Calculated properties

cubic AlFe (space group Pm$\bar{3}$m) by PBEsol => volume 11.5 Å³/atom; vs experimental value: volume 12.32 Å³/atom (diffraction)
tetragonal Al$_{2}$O$_{6}$Se (space group P4$_{2}$/mnm) by r2SCAN => volume 8.9 Å³/atom
trigonal HfSe$_{2}$Te$_{2}$Zr (space group P$\bar{3}$m1), -0.5% (0001) biaxial strain by HSE06+D3(BJ) => volume 25.5 Å³/atom
monoclinic AlGaO$_{8}$V$_{2}$ (space group Cm) by PBEsol => volume 11.0 Å³/atom
tetragonal Sc$_{2}$Te$_{3}$ (scandium sesquitelluride) (space group I4$_{1}$md) by MS1 => volume 44.7 Å³/atom; vs experimental value: Sc2Te3 (Fddd): volume 29.41 Å³/atom (298 K, diffraction)
tetragonal AgPd$_{2}$Y$_{2}$ (space group P4/mbm) by r2SCAN => volume 21.4 Å³/atom
tetragonal CdIn$_{2}$S$_{4}$ (cadmium thioindate) (space group I4/m) by PBEsol => volume 25.1 Å³/atom; vs experimental value: CdIn2S4 (Fd-3m): volume 22.48 Å³/atom (diffraction)
orthorhombic AlN (aluminium nitride) (space group Pmn2$_{1}$) by r2SCAN => volume 10.5 Å³/atom; vs experimental value: AlN (P63mc): volume 10.43 Å³/atom (diffraction)
orthorhombic MgMnSe$_{2}$ (space group Pna2$_{1}$) by r²SCAN+rVV10 => volume 25.4 Å³/atom
orthorhombic I$_{3}$La$_{3}$N$_{2}$ (space group Cmcm) by r²SCAN+rVV10 => volume 29.2 Å³/atom
hexagonal BCo$_{3}$FeY (space group P6/mmm) by r2SCAN => volume 12.6 Å³/atom
CaAu2Al (space group Pnma) by r2SCAN => volume 20.4 Å³/atom
rhombohedral Br$_{2}$FLa (space group R3m) by r²SCAN+rVV10 => volume 26.8 Å³/atom
monoclinic Ag$_{4}$CaCdS$_{4}$ (space group C2/m) by PET-OMAD-S+D3(BJ) (machine-learned potential) => volume 18.7 Å³/atom
tetragonal AuGeMg$_{2}$ (space group P4/mmm) by r2SCAN => volume 17.9 Å³/atom
rhombohedral ZnAl$_{2}$Se$_{4}$ (zinc aluminum selenide) (space group R$\bar{3}$m), +1% (0001) biaxial strain by MACE-MPA-0+D3(BJ) (machine-learned potential) => volume 23.6 Å³/atom; vs experimental value: unstrained ZnAl2Se4 (I-4): volume 23.58 Å³/atom (diffraction)
orthorhombic InMg$_{2}$Pt$_{3}$Y$_{3}$ (space group Amm2) by r2SCAN => volume 21.4 Å³/atom
cubic AgF$_{6}$Rb$_{2}$Rh (space group Fm$\bar{3}$m) by MACE-MPA-0 (machine-learned potential) => volume 17.3 Å³/atom
tetragonal Hf$_{2}$Ni$_{4}$Sb$_{4}$Zr (space group I$\bar{4}$2m) by r2SCAN => volume 19.9 Å³/atom
monoclinic HfY$_{4}$Zn$_{6}$Zr (space group C2/m) by SevenNet-l3i5 (machine-learned potential) => volume 21.3 Å³/atom
trigonal VSi$_{3}$C$_{3}$H$_{2}$S$_{2}$ (space group P3m1) by r2SCAN => volume 12.6 Å³/atom
triclinic Cl$_{8}$Ge$_{2}$KSc (space group P$\bar{1}$) by r²SCAN+rVV10 => volume 26.6 Å³/atom
orthorhombic MoTi (space group Pmmn) by r2SCAN => volume 16.1 Å³/atom
Y4CoPd3 (space group Pmm2) by r2SCAN => volume 21.9 Å³/atom
tetragonal YNbO4 (space group I41/a), +2.4% biaxial strain in the (001) plane by r²SCAN-L => volume 12.8 Å³/atom; vs experimental value: unstrained YNbO4 (C2/c): volume 12.22 Å³/atom (diffraction)
trigonal Pd$_{2}$SbTe$_{3}$ (space group P$\bar{3}$m1) by SG4 => volume 23.3 Å³/atom
tetragonal AgAlCuInTe$_{4}$ (space group I$\bar{4}$) by HSE06 => volume 30.7 Å³/atom
hexagonal AsIn$_{3}$P$_{2}$ (space group P6$_{3}$mc) by GFN1-xTB (tight binding) => volume 27.1 Å³/atom
CoInSn4 (space group C2/c) by r2SCAN => volume 23.8 Å³/atom
Cu4Ge2Se3S3 (space group Pmm2), 1 + 1 superlattice by r2SCAN => volume 19.9 Å³/atom
La2HfZrO7 (space group Cm) by PBEsol => volume 17.8 Å³/atom
Y4CuSe3 (space group I4/mmm) by r2SCAN => volume 23.9 Å³/atom